1. trigonal Mg3Sb2: revPBE volume 27.7 Å³/atom [lab value: volume 26.18 Å³/atom (diffraction)]
2. NaCN in R3m: r2SCAN density 1.73 g/cm³, cohesive energy 4.70 eV/atom [lab value: NaCN (Fm-3m): density 1.546 g/cm³]
3. BiTaO4 in C2/c: r2SCAN shear modulus 62 GPa, Young's modulus 163 GPa
4. KLaSiS4 in P21: HSE06 calculated least direct gap 3.81 eV
5. rhombohedral BaTiO3, under 5 GPa: PET-OMAD-S (machine-learned potential) mean lattice thermal conductivity at 300 K 6.738 W/(m K), lattice thermal conductivity across the c axis at 300 K 6.565 W/(m K), lattice thermal conductivity along the c axis at 300 K 7.085 W/(m K), mean lattice thermal conductivity at 300 K with a single isotope of each element 6.768 W/(m K) [lab value: BaTiO3 (P4mm) at ambient pressure: thermal conductivity 0.048 W/(cm K) (polycrystal, 300 K), thermal conductivity 5.5 W/(m K) (in the basal plane, 300 K, steady state), thermal conductivity 4 W/(m K) (along c, 300 K, steady state)]
6. La2MnAlO6 in I4/m: PBE density 6.47 g/cm³, energy above competing phases 44 meV/atom, cohesive energy 6.35 eV/atom
7. ZrSiO4 in P21212: PBEsol volume 10.0 Å³/atom [lab value: ZrSiO4 (I41/amd): volume 10.99 Å³/atom (diffraction)]
8. α-quartz GeO2 in P3221: rigid-ion Morse (force field) (remark: without LO-TO splitting) highest zone-center phonon 1041 cm-1 [lab value: highest zone-centre phonon 960 cm⁻¹ (Raman)]
9. Li8SeO3 in Pm-3m: RPBE (remark: doubtful: it includes the strain energy of another functional's geometry) energy of mixing from Li2O and Li2Se in the Fm-3m structure 163.7 meV/atom
10. GdNi2Si2 in I4/mmm: r2SCAN formation energy -0.84 eV/atom
11. NaVCl3 in Cmcm: r2SCAN+U density 2.39 g/cm³, energy above competing phases 116 meV/atom
12. Cu3Au-type HfRh3: r2SCAN volume 15.0 Å³/atom [lab value: volume 14.96 Å³/atom (diffraction)]
13. rhombohedral perovskite KNbO3, under 2 GPa: optB88-vdW electron effective mass 0.67 m_e
14. InSe in R3m, freestanding sheet, 1 monolayer: PET-OMAD-S+D3(BJ) (machine-learned potential) cleavage energy 0.50 J/m2
15. Ca5SnSb2 in I4/mcm: r2SCAN+rVV10 magnetic moment 0.12 μB/atom
16. laflammeite (Pd3Pb2S2): r2SCAN density 8.95 g/cm³, energy above competing phases 15 meV/atom, cohesive energy 3.89 eV/atom, states at Fermi level 0.23 per eV per atom [lab value: Pd3Pb2S2 (laflammeite, monoclinic): density 9.41 g/cm³ (natural mineral, calculated from X-ray cell)]
17. fluorite CaF2, +4.5% isotropic strain within the (001) plane: PBEsol density 3.042 g/cm³, mean distance to the nearest neighbour 2.403 Å, shortest distance from Ca to its first shell of neighbours 2.403 Å, longest distance from Ca to its first shell of neighbours 2.403 Å, strain normal to the (001) plane -2.224 % [lab value: unstrained CaF2 (Fm-3m): density 3.18 g/cm³ (natural)]
18. NaPdH in P-6m2: PBEsol resistivity at 300 K 8.9 μΩ cm
19. GaAs-based alloy (AlAs fraction: 40%, dopant: Zn, doping level: 10^18/cm³, growth temp.: 650 °C, anion share: 0.3): r2SCAN log10 of the holes per cm³ 17.84, supersaturation -0.577 eV
20. ZnMnO2(OH)2 in Pm: r2SCAN+rVV10 density 4.44 g/cm³, energy above competing phases 59 meV/atom, cohesive energy 4.21 eV/atom
21. Rb2NbO3(OH) in P1: r2SCAN calculated least direct gap 4.62 eV
22. Fe3Pd in Fm-3m: r2SCAN volume 12.9 Å³/atom [lab value: Fe3Pd (Pm-3m): volume 13.91 Å³/atom (diffraction)]
23. PtBi2 in Fm-3m: r2SCAN+rVV10 energy above competing phases 70 meV/atom
24. ZnSb2F12 in R-3: r2SCAN+rVV10 hole self-trapping energy 1.45 eV, depth of the self-trapped hole's level 3.43 eV
25. NaTiS2 in R-3m: PBEsol density of states within about 0.2 eV of the Fermi level 0.596 states/eV per atom, mean Fermi velocity 3.209 10⁵ m/s, shear modulus (Hill average) 42.18 GPa, Young's modulus (Hill average) 104.8 GPa, elastic constant C11 136.4 GPa, elastic constant C12 32.68 GPa
26. LuAlB2O6 in C2/c: PBE magnetic moment 0.00 μB/atom
27. NpIn3 in Pm-3m: r2SCAN magnetic moment 0.00 μB/atom
28. rhombohedral Pb2ScTaO6: r2SCAN volume 13.6 Å³/atom
29. zinc-blende InP in F-43m, -0.5% uniaxial strain along [111]: Vashishta (force field) volume 25.2 Å³/atom [lab value: unstrained InP (F-43m): volume 25.27 Å³/atom (diffraction)]
30. Cs3AgO in Pm-3m: r2SCAN density 4.31 g/cm³, energy above competing phases 108 meV/atom, cohesive energy 2.15 eV/atom
31. P3BrCl14 in I4/m: r2SCAN+D4 magnetic moment 0.00 μB/atom
32. K2S in Fm-3m: PBEsol (remark: doubtful) hole mass (harmonic mean over directions) 3.017 m_e